Simulation summary

## epsilon-GaTe
r2SCAN+rVV10 results
shear modulus: 17.0 GPa
Young's modulus: 42.0 GPa
Poisson ratio: 0.23
density: 5.40 g/cm³
hydrostatic bulk modulus: 22.3 GPa
universal anisotropy index: 2.2
experiment: GaTe (C2/m): bulk modulus 36.1 GPa (high-pressure diffraction); GaTe (monoclinic, C2/m): density 5.44 g/cm³

## Gd8W7Mo5O48 (space group P1)
r²SCAN results
energy of formation: -2.75 eV/atom

## Sr3ZnPdO6 (space group R-3c), Zn on Pd's site
r2SCAN with HSE06 band edges results
unpaired electrons (charge 0): 2
unpaired electrons (charge -1): 1
unpaired electrons (charge -2): 0.00

## Sc8PTe4S3 (space group R-3m)
r²SCAN results
mean interband ε2 from 800 to 2500 nm: 18